crystal	symmetry	case	theory	remark	result	experiment
melt-quenched amorphous (In2O3)0.342(GeO2)0.295(SiO2)0.188(ZnO)0.174	-	-	r2SCAN+rVV10	a learned potential made the glass	mass density (ρ) 5.52 g/cc	-
Li2CdNiF6	R3, no. 146	-	r2SCAN+U	-	m_e* in the ab plane 0.59 m0; c-axis electron effective mass 0.57 m0	-
Fr4O5Te	I4, no. 79	-	r2SCAN+rVV10	-	n-type DOS effective mass 0.35 m0; N_C (300 K) 5.2e+18 cm^-3; energy distance from the lowest conduction band to the next 2.72 eV; effective mass of holes 36 m0; m*_DOS,h 18 m0; N_v at 300 K 1.9e+21 cm^-3	-
Y8Sb3AsTe4	R-3m, no. 166	-	r2SCAN+rVV10	-	E_F-referenced center of mass of the occupied As 4s partial DOS -11.46 eV; number of 4p electrons per arsenic atom in filled states 4.0; E_F-referenced center of mass of the occupied As 4p partial DOS -3.36 eV; number of 5s electrons per tellurium atom in filled states 1.6; E_F-referenced center of mass of the occupied Te 5s partial DOS -12.66 eV; number of 5p electrons per tellurium atom in filled states 4.6	-
YScMgCo	P4mm, no. 99	-	DFT-r2SCAN	-	free-carrier plasma energy without interband screening 3.33 eV; minimum unscreened ħω_p over polarizations 2.42 eV; lowest-energy plasmon 12.38 eV; opaque-surface solar absorptance α_sol 45 %; T_lum (film thickness 10 nm) 26 %; hyperbolic bandwidth 0.00 eV	-
TmTe	Fm-3m	-	DFT-r2SCAN	-	average volume per atom 27.8 Å³ per atom	volume 31.82 Å³/atom (diffraction)
La4Cu4O4Se3S	P4mm, no. 99	-	DFT-r2SCAN	signs depend on the cell's orientation	piezoelectric strain tensor component d15 -2.4 pC/N; piezoelectric strain tensor component d31 0.0 pC/N; piezoelectric strain tensor component d33 -0.8 pC/N	-
BaCaZn2Ge2	P-3m1	-	DFT-r2SCAN	-	ΔE_f -0.61 eV/atom	-
C15 PuRh2(1 1 0) slab	-	terminated by a half layer of PuRh, with Rh, PuRh, Rh, PuRh, Rh, PuRh and Rh beneath	DFT-r2SCAN	-	work function Φ 3.38 eV	-
MgRh2IrB	P4/mmm, no. 123	-	DFT-r2SCAN	-	ΔE_f -0.39 eV/atom	-
Zn2TeSe	P-4m2, no. 115	Se 3d5/2 XPS peak	DFT-HSE06	-	binding energy below the valence band edge 52.96 eV	-
Sb2Te3 (diantimony tritelluride)	C2/m, no. 12	-	HISS	-	theoretical energy gap 0.63 eV	Sb2Te3 (layered quintuple-layer structure, R-3m): band gap 0.2 eV (scanning tunneling spectroscopy)
orthorhombic SrPbO3	Pnma	-	DFT-r2SCAN	-	effective mass of electrons 0.60 m0	-
melt-quenched amorphous (ZnO)0.67(MgO)0.25(GeO2)0.08	-	-	DFT-r2SCAN	a learned potential made the glass	static dielectric constant ε_0 11.5	-
Ba2Ag(1 0 0) slab	I4/mmm, no. 139	12.2 Å slab	HSEsol+SOC	doubtful: it includes the strain energy of another functional's geometry	specific surface energy 0.52 J m-2	-
cubic PaN(110)/orthorhombic Rh2O3(001) interface	-	-	r2SCAN+rVV10	-	shortest interatomic distance across the interface 2.12 angstrom; dipole potential step across the interface -2.94 eV	-
Bi2Te3-type In2Te3	R-3m	-	r2SCAN+rVV10	-	small-sphere absorption in water over the 400–700 nm range 12 μm²/μm³; small-sphere absorption in water over the 700–1350 nm range 4.4 μm²/μm³	-
L12 MnZn3	-	-	DFT-r2SCAN	-	lightness in the CIE L*a*b* color space 82; redness (a*) 1; CIE 1976 b* coordinate 1; CIELAB chroma C* 1	-
Ba4B8TeO19	Cc, no. 9	-	r2SCAN shifted to the HSE06 gap	-	principal refractive index at 589 nm (axis nearly normal to the ab plane) 1.74; refractive index at 589 nm for light polarized along b 1.77; principal refractive index at 589 nm (4° from a) 1.78	-
La2MgCrO6	P-1	-	DFT-HSE06	-	magnitude of the largest Cr magnetic moment within atomic spheres 1.66 μ_B	-
Au2InSn2Si3	P-3m1, no. 164	-	DFT-r2SCAN	-	calculated density 7.52 g/cc; energy relative to competing phases 64 meV/atom; E_coh 3.77 eV/atom; total DOS at the Fermi energy 0.22 per eV per atom	-
C2H4CdIN5	P2_1/c, no. 14	-	r2SCAN+rVV10	-	C11 27.3 GPa; C12 19.9 GPa; C13 8.8 GPa; C22 23.7 GPa; C23 11.3 GPa; C33 40.5 GPa	-
CaAg2F6	P-1, no. 2	-	r2SCAN+rVV10	-	largest phonon frequency in the Brillouin zone 468 cm-1; highest LO phonon frequency at Γ 468 cm-1; average phonon frequency 235 cm-1; Θ_D from the first moment of the phonon DOS 450 K; widest gap in the phonon density of states 0 cm-1; ZPVE 43.6 meV/atom	-
MnW3(PO4)6	R3, no. 146	-	DFT-HSE06	-	theoretical energy gap 1.24 eV	-
vacancy-ordered double perovskite potassium chlorostannate	Fm-3m, no. 225	-	AFQMC on cohesion (with the RPA's size correction)	-	atomisation energy per atom calculated with AFQMC 3.22 eV/atom; ratio of the correlation contribution to the total cohesive energy 33.2 %	-
GdTa6Cl18	R-3, no. 148	-	r2SCAN+rVV10	-	energy above the convex hull 0.0 meV/atom; E_coh 4.89 eV/atom; calculated density 5.00 g/cc; formation enthalpy with spin-orbit coupling -1.769 eV/atom	-
Sb2(PO4)3	R-3	-	DFT-HSE06	-	magnitude of the largest Sb magnetic moment within atomic spheres 0.18 μ_B	-
alpha-molybdenum monoboride	-	-	DFT-r2SCAN	-	Mo RMS displacement per axis at 298 K 0.046 angstrom; B RMS displacement per axis at 298 K 0.062 angstrom	-
K3Sr2USe6	C2/m, no. 12	-	r2SCAN+rVV10	-	EFG V_zz (Sr) 2.29 ×10²¹ V/m²; (V_xx − V_yy)/V_zz at the Sr site 0.05; magnitude of C_Q(Sr) 16.9 MHz; highest Sr NQR frequency 2.81 MHz	-
C11H14BrNO2	P-1, no. 2	-	r2SCAN+rVV10	-	EFG V_zz (N) -7.13 ×10²¹ V/m²; (V_xx − V_yy)/V_zz at the N site 0.26; magnitude of C_Q(N) 3.52 MHz; highest N NQR frequency 2.87 MHz; EFG V_zz (Br) 73.2 ×10²¹ V/m²; (V_xx − V_yy)/V_zz at the Br site 0.09	-
LiCeO2	P2_1/c, no. 14	at a temperature of 300 K	r2SCAN+U	-	phonon thermal conductivity 2.7 W/m-K; lattice thermal conductivity without isotope scattering 2.7 W/m-K; lattice thermal conductivity of a polycrystal with 100 nm grains 2.1 W/m-K; lattice thermal diffusivity 1.0 mm²/s; isochoric volumetric heat capacity 2.67 MJ/(m³ K); anharmonic phonon linewidth as a percentage of phonon frequency (weighted by heat capacity) 6.6	-
BiMgZnInO6	R3	-	derived from HSE06 and from an estimate of the branch point (r2SCAN)	-	shifted CNL position E_CNL − E_C 1.170 eV	-